First-principles data

Q: What does r2SCAN give for Zr2NiPt in P21/m?
A: The DOS at the Fermi level is 0.45 per eV per atom.

Task: estimate the r2SCAN result for In2S3 in C2/m, #12 (remark: without LO-TO splitting).
Answer: highest phonon wavenumber at q = 0 (without LO–TO splitting) 311 cm-1
In experiments on In2S3 (tetragonal defect spinel, I41/amd), the highest zone-centre phonon is 367 cm⁻¹ (Raman scattering).